Calculated properties

| Formula | Space group | Functional | Remark | Result | expt. |
|---|---|---|---|---|---|
| Ca₂CrWO₆ | P1̄ | r²SCAN+U | - | Neel temperature 97 K; mean field temperature 139 K; Curie Weiss temperature -98 K; magnon bandwidth 56 meV; fastest magnon speed 11 km/s; slowest magnon speed 6.8 km/s | - |
| Ca₂Co | I4/mmm | r²SCAN | With all its spins parallel, the crystal lies 106 meV per spin above this order in r2SCAN, which is far more than in the model. So its spins don't follow the model, and none of these values can be relied on | Neel temperature 455 K; mean field temperature 535 K; magnon bandwidth 359 meV | - |
| NiPdO₃ | C2/c | r²SCAN+U | - | Neel temperature 27 K; mean field temperature 72 K; Curie Weiss temperature -86 K; magnon bandwidth 21 meV; fastest magnon speed 7.1 km/s; slowest magnon speed 2.5 km/s | - |
| Gd₃O₄Cl | Cmcm | r²SCAN | - | Neel temperature 6.0 K; mean field temperature 14 K; Curie Weiss temperature -25 K | - |
| Cs₂Co₂PtSe₄ | Fmmm | r²SCAN | - | Neel temperature 30 K; mean field temperature 132 K; Curie Weiss temperature -128 K | - |
| LiNiO₂ | C2/m | r²SCAN+U | - | Neel temperature 39 K; mean field temperature 51 K; Curie Weiss temperature -0.40 K; magnon bandwidth 41 meV; fastest magnon speed 7.7 km/s; slowest magnon speed 4.5 km/s | LiNiO2 (R-3m): Curie-Weiss temperature = 29 K (with a little nickel in lithium's place, from the magnetic susceptibility, on a powder) |
| Y₂BiIrO₈ | Cmmm | r²SCAN | - | Neel temperature 42 K; mean field temperature 63 K; Curie Weiss temperature -76 K; magnon bandwidth 18 meV; fastest magnon speed 8.9 km/s; slowest magnon speed 6.4 km/s | - |
| PdPtTeO6 | P-31c | r²SCAN | - | Neel temperature 120 K; mean field temperature 141 K; Curie Weiss temperature -185 K; magnon bandwidth 45 meV; fastest magnon speed 31 km/s; slowest magnon speed 21 km/s | - |